r2SCAN gives Dy2Tl5In in I4/mmm an atomic volume of 26.0 Å^3/atom.

r2SCAN+rVV10 predicts that ZnMn4S5 in P3m1 has an atomic volume of 20.7 Å^3/atom.

PBE gives zinc-blende boron arsenide (at 7.5 GPa) an atomic volume of 13.2 Å^3/atom. In the lab, BAs (F-43m) at ambient pressure shows a volume of 13.63 Å³/atom (diffraction).

PET-OMAD-S (machine-learned potential) gives hexagonal zinc sulfide (at 5 GPa) an atomic volume of 18.2 Å^3/atom. As measured, ZnS (P63mc) at ambient pressure has a volume of 19.81 Å³/atom (diffraction).